Calculated properties

crystal & symmetry & system & theory & result & observed \\
\hline
CsRbCuP & No. 40 & - & r2SCAN meta-GGA & density 4.15 g/cm³; energy above competing phases 8 meV/atom; cohesive energy 2.56 eV/atom & - \\
Cu & - & +3% axial strain along [111] at fixed cross-section & PET-OMat-S (machine-learned potential) & energy relative to the unstrained cell 7.446 meV/atom; uniaxial stress, positive in tension 6.455 GPa & - \\
KPb2SbTe4 & No. 194 & - & r2SCAN, of the electrons alone & birefringence 1.400; refractive index 3.971 & - \\
Y3CoAl3Si2 & No. 189 & - & DFT (PBE) & density 4.52 g/cm³; energy above competing phases -25 meV/atom; cohesive energy 4.83 eV/atom; states at Fermi level 0.29 per eV per atom & - \\
Na2Te & Fm-3m & at 6 GPa & PET-OMat-S (machine-learned potential) & volume 26.9 Å³/atom & Na2Te (Fm-3m) at ambient pressure: volume = 32.42 Å³/atom (diffraction) \\
alpha-CsSb & No. 19 & - & DFT (PBE) & calculated band gap 0.56 eV & band gap = 0.8 eV \\
In2AlP3 & I-4m2 & - & DFT (PBEsol) & mean electron effective mass 0.11 m_e & - \\
Ga3AlAs4 & No. 156 & - & r2SCAN meta-GGA & lowest optical phonon at the zone centre (negative if imaginary) 54.14 cm⁻¹ & - \\
TiZr3N4 & No. 123 & - & DFT (PBEsol) & phonon-limited resistivity at 300 K 21.5 μΩ cm & - \\
MgZnTe2 & No. 160 & - & DFT (PBEsol) & hole mass (harmonic mean over directions) 0.256 m_e; shear modulus (Hill average) 16.13 GPa; Young's modulus (Hill average) 42.91 GPa; elastic constant C11 67.02 GPa; elastic constant C12 30.04 GPa & - \\
cubic Hf3N4 & I-43d & - & HSE06 hybrid DFT & calculated band gap 1.95 eV & band gap = 2.05 eV (soft X-ray absorption and emission spectroscopy) \\
USb2O6 & No. 12 & - & r2SCAN+D4 & exfoliation energy 32.3 meV/Å² & - \\
CsCl-type TiCo & - & - & r2SCAN meta-GGA & formation energy -0.41 eV/atom & formation enthalpy = -82.6 kJ/mol (298 K, direct synthesis calorimetry) \\
WHfCN & No. 123 & - & optB88-vdW & lowest optical phonon at the zone centre (negative if imaginary) 93.50 cm⁻¹ & - \\
CuAu-ordered InGaSb2 & - & (001) biaxial strain, ε = +1% & DFT-LDA & volume 31.0 Å³/atom & - \\
SiB4N5 & No. 44 & - & DFT (PBE) & formation energy -1.11 eV/atom & - \\
Zn2Mn7S9 & No. 156 & - & r2SCAN meta-GGA & net magnetic moment 0.00 μB/atom & - \\
tetragonal TiH2 & - & - & DFT (PBEsol) & density of states within about 0.2 eV of the Fermi level 0.381 states/eV per atom; Drude plasma energy (mean over directions) 3.181 eV; Drude plasma energy (in the basal plane) 3.115 eV; Drude plasma energy (along c) 3.310 eV; resistivity times mean free path, ρλ (mean over directions) 15.06 10⁻¹⁶ Ω m²; resistivity times mean free path, ρλ (in the basal plane) 15.80 10⁻¹⁶ Ω m² & - \\
delafossite CuGaO2 & R-3m & +3.6% uniaxial strain along [0001], other dimensions held & DFT (PBEsol) & energy relative to the unstrained cell 19.90 meV/atom; uniaxial stress, positive in tension 15.94 GPa & - \\
VTaO4 & No. 119 & - & DFT (PBEsol) & lowest optical phonon at the zone centre (negative if imaginary) 98.49 cm⁻¹ & - \\
SrIn6 & No. 166 & - & r2SCAN meta-GGA & density 6.44 g/cm³; cohesive energy 2.60 eV/atom; states at Fermi level 0.423 per eV per atom & - \\
CoSeI & Pmmn & - & r2SCAN+rVV10, for the best-conducting or the mean polarisation & energy of the lowest plasmon for the best-conducting or the mean polarisation 19.78 eV & - \\
Zn(OH)2·3H2O & No. 1 & - & r2SCAN+rVV10 & density 2.53 g/cm³; energy above competing phases 25 meV/atom; cohesive energy 3.60 eV/atom & - \\
CsLi2PbCl5 & No. 123 & - & r2SCAN meta-GGA & electronic permittivity 3.28 & - \\